Q: What does PBEsol+DMFT give for NiSi (Pmmn)?
A: The Sommerfeld coefficient is 1.358 mJ/(mol K²).
As measured, NiSi (Pnma) has a Sommerfeld coefficient of 1.73 mJ/(mol K²).

Task: estimate the PBEsol+DMFT result for the (001) face of CrB$_4$ (Pnnm) (5.7 Å thick).
Answer: Sommerfeld coefficient 8.785 mJ/(mol K²)

Task: estimate the PBEsol+DMFT result for Ti$_3$Ag$_3$Au (Cmcm) (Cmcm ordering, 56% unlike pairs).
Answer: Sommerfeld coefficient 20.741 mJ/(mol K²)

Q: What does PBEsol+DMFT give for Co2Ag2Ir3 (Cm)?
A: The Sommerfeld coefficient is 55.202 mJ/(mol K²).

Q: What does PBEsol+DMFT give for TiCo2Al2 (R3m)?
A: The Sommerfeld coefficient is 24.450 mJ/(mol K²).

Task: estimate the PBEsol+DMFT result for ScV$_2$Si$_4$ (I4/mmm) (at 8 gigapascals).
Answer: Sommerfeld coefficient 12.292 mJ/(mol K²)

Q: What does PBEsol+DMFT give for Hf$_2$CoSi$_2$ (C2/m) (under biaxial strain of +3% in the (001) plane)?
A: The Sommerfeld coefficient is 8.920 mJ/(mol K²).

Q: What does PBEsol+DMFT give for ordered Zr$_{0.5}$Ti$_{0.5}$AsSe (Imm2)?
A: The Sommerfeld coefficient is 0.942 mJ/(mol K²).

Q: What does PBEsol+DMFT give for the (001) surface of TaRh2 (Cmcm) (7.8 Å film)?
A: The Sommerfeld coefficient is 5.103 mJ/(mol K²).

Task: estimate the PBEsol+DMFT result for the (010) surface of SrRh2B2 (Fddd) (4.7 Å film).
Answer: Sommerfeld coefficient 6.575 mJ/(mol K²)

Task: estimate the PBEsol+DMFT result for NiAg$_3$ (P4/nmm).
Answer: Sommerfeld coefficient 9.968 mJ/(mol K²)

Q: What does PBEsol+DMFT give for TiAl2 (Cmmm) (-3% biaxial strain in the (100) plane, other dimensions held)?
A: The Sommerfeld coefficient is 3.369 mJ/(mol K²).